Within N12-SX, CdAl2S4 (I4/m) is found to have a theoretical band gap Eg of 3.02 eV. When CdAl2S4 (I-4) is measured, the band gap is 3.82 eV (single crystal, 295 K, transmittance and reflectance).

Within r²SCAN, cubic CuNi₂O₄ (No. 227) is found to have a spontaneous magnetization of 0.17 T and a spin polarisation P(EF) of 100 %.